Simulation summary

[r2SCAN, against HSE06's band edges] Ir3Si5 [P21/c], interstitial Ga: depth ΔE of the deepest defect level from the closer of E_c and E_v = 0.62 eV
[r2SCAN] Pt6CuGa [Fm-3m]: Pt 5d electron count per atom (filled states) = 8.9, occupied Pt 5d band center relative to the Fermi level = -3.43 eV, Cu 3d electron count per atom (filled states) = 9.7, occupied Cu 3d band center relative to the Fermi level = -2.06 eV, Ga 4s electron count per atom (filled states) = 1.3, occupied Ga 4s band center relative to the Fermi level = -6.90 eV
[r2SCAN+rVV10] rhombohedral RbDyS2(10-14)/orthorhombic BaI2(001): interfacial work of separation = 0.544 J m-2, shortest interfacial contact distance = 3.13 Å, interface dipole barrier = -0.274 eV
[r2SCAN+rVV10] Zn2MnTe3 [Cc]: electron effective mass in a direction tilted 6 degrees from the a axis = 1.1 m0, conduction-band effective mass along b = 1.3 m0, effective electron mass at 6° to the ab-plane normal = 1.8 m0
[r2SCAN+rVV10] full-Heusler Co2FeAl(111)/t-HfO2(101) (remark: this method failed a lab check: work of separation): interfacial work of separation = 1.66 J m-2
[vdW-DF] LaScPd2Ga2 [P-3m1], (10-10) surface, 7.7 Å film: DOS near E_F (about ±0.2 eV) = 0.887 states/eV per atom
[r2SCAN] monoclinic aluminum phosphate [P21/c, monoclinic]: crystallographic density D_x = 2.66 g/cc, energy above the convex hull of competing phases = 27 meV/atom, crystal binding energy relative to isolated atoms = 5.89 eV/atom [lab value: AlPO4 (hexagonal, P3121): density = 2.59 g/cm³ (298 K)]
[HSE06] Fe3B7O13I [F-43c]: calculated E_g (direct) = 3.93 eV, calculated E_g^SOC = 3.91 eV
[r2SCAN] VMoAs4 [Cm]: modulus of the molybdenum nuclear quadrupole coupling e²Qq/h = 3.02 MHz, highest Mo NQR frequency = 0.829 MHz
[r2SCAN+rVV10 shifted to the HSE06 gap] orthorhombic strontium indium uranium chloride (SrIn2UCl8) [Pmmm, orthorhombic]: refractive index at 589 nm for light polarized along a = 1.97, real part of the refractive index for E ∥ b at 589 nm = 2.28, n (E ∥ c, λ = 589 nm) = 1.86
[PBEsol] trigonal Ga3PAs2 [P3m1, trigonal], V_As[0] (site 1 of 4), periodic cell with 36 atoms (remark: doubtful): net spin magnetisation per cell = 0.500 μB, maximum site-projected spin moment = 0.053 μB
[PBEsol] LaPdAg2In4 [R-3m]: lowest zone-centre optic mode frequency (negative when imaginary) = 45.40 cm^-1
[r2SCAN] tetragonal Mn3Ge [I4/mmm, tetragonal]: B_0 = 122 GPa [lab value: Mn3Ge (hexagonal kagome, antiferromagnetic, P63/mmc): bulk modulus = 65.9 GPa (single crystal, 300 K, resonant ultrasound spectroscopy)]
[r2SCAN] trigonal Mg7In2Ga intermetallic [P3m1, trigonal]: density of states at the Fermi energy = 0.32 per eV per atom
[r2SCAN] hexagonal dysprosium manganese germanide (DyMn6Ge6) [P6/mmm, hexagonal]: cell volume per atom = 15 Å³ per atom [lab value: volume = 14.73 Å³/atom (diffraction)]
[B1WC] rhombohedral CdZn3S2Te2 [R3m, rhombohedral]: calculated electronic band gap = 0.7 eV
[HSE06] monoclinic W2Mo intermetallic [C2/m, monoclinic], Ta_W (next to 6 Mo and 2 W), sublattice concentration 1/16: substitution energy = -0.6 eV
[r2SCAN + SOC] orthorhombic ordered Hg0.5Zn0.5Te [Pmn21, orthorhombic] (remark: The undoped crystal's own electrons and holes change the coefficient by 10 μV/K or more up to 10¹⁸ per cm³ at 600 K and up to 10¹⁹ at 900 K, and the second set's often at heavier doping and lower temperature too. Those values, of which some even have their sign reversed, hang on the gap, and on giving electrons and holes the same relaxation time. r2SCAN usually makes a gap too narrow. HSE06 gives these bands a gap of 0.72 eV): undoped electrical conductivity over relaxation time along the c axis at 300 K = 0.00098 ×10¹⁸ per Ω m s, undoped electrical conductivity over relaxation time along the c axis at 600 K = 0.075 ×10¹⁸ per Ω m s, undoped electrical conductivity over relaxation time along the c axis at 900 K = 0.39 ×10¹⁸ per Ω m s
[r2SCAN+rVV10 with HSE06 band edges] orthorhombic ordered Ga0.2Al0.8Sb [Imm2, orthorhombic], V_Sb, site multiplicity 2, Wyckoff letter b, coordinates 0, 0.5, 0.75 (remark: further charges may be stable): 0–0 transition energy for electron capture starting from charge state -2 = 0.86 eV, lattice reorganization energy λ (e⁻ capture, initial q = -2) = 0.12 eV, average phonon energy for electron capture in charge state -2 = 26 meV, lower bound on the Huang–Rhys factor S for electron capture in charge state -2 = 4.7, classical activation energy for non-radiative electron capture by a centre of charge -2 = 1.11 eV, emission peak energy for radiative electron capture in charge state -2 = 0.73 eV
[r2SCAN+rVV10] Rb2K2HgP2 [R-3m]: DOS effective mass m_d* of the conduction band = 0.32 m0, effective density of states in the conduction band at 300 K = 4.5e+18 cm⁻³, CB1–CB2 separation = 1.57 eV, effective mass (holes) = 2.5 m0, density of states effective mass of holes = 5.3 m0, valence-band effective DOS at 300 K = 3.1e+20 cm⁻³
[r2SCAN + SOC] tetragonal potassium hexafluoroniobate [P42/mcm, tetragonal], free holes (remark: The holes are so heavy that they may hop rather than move in bands, which the calculation assumes): 600 K Seebeck coefficient when doped to 1e+18 carriers per cubic centimeter = 876 μV K⁻¹, 600 K Seebeck coefficient when doped to 1e+19 carriers per cubic centimeter = 677 μV K⁻¹, 600 K Seebeck coefficient when doped to 1e+20 carriers per cubic centimeter = 479 μV K⁻¹, 600 K Seebeck coefficient when doped to 1e+21 carriers per cubic centimeter = 283 μV K⁻¹
[r2SCAN+rVV10] Ta3PoI7 [P3m1]: cell volume per atom = 33 Å³ per atom
[r2SCAN] tetragonal nickel indium silicide (Ni9InSi2) [P4/mmm, tetragonal]: reflectance at a wavelength of 450 nm = 59 %, reflectance at a wavelength of 550 nm = 67 %, reflectance at a wavelength of 633 nm = 69 %, reflectance at a wavelength of 650 nm = 69 %
[r2SCAN] cubic Hg2Zn2OF6 [Fd-3m, cubic]: static k value = 10